BaSrCaH4Br2 (P4/nmm, no. 129) was studied in r²SCAN+U ΔSCF, scaled to measurement, where its estimated energy of Ce³⁺'s lowest 4f-5d absorption equals 1.80 eV.

Within PBEsol ΔSCF, scaled to measurement, Rb2NaGdH6 (Fm-3m, no. 225) (remark: in a strongly distorted host) is found to have an estimated energy of Ce³⁺'s lowest 4f-5d absorption of 2.13 eV.

LiSrGaN2 (C2/m, no. 12) (site: Sr1) was studied in r²SCAN+U ΔSCF, scaled to measurement, where its estimated energy of Ce³⁺'s lowest 4f-5d absorption equals 2.63 eV.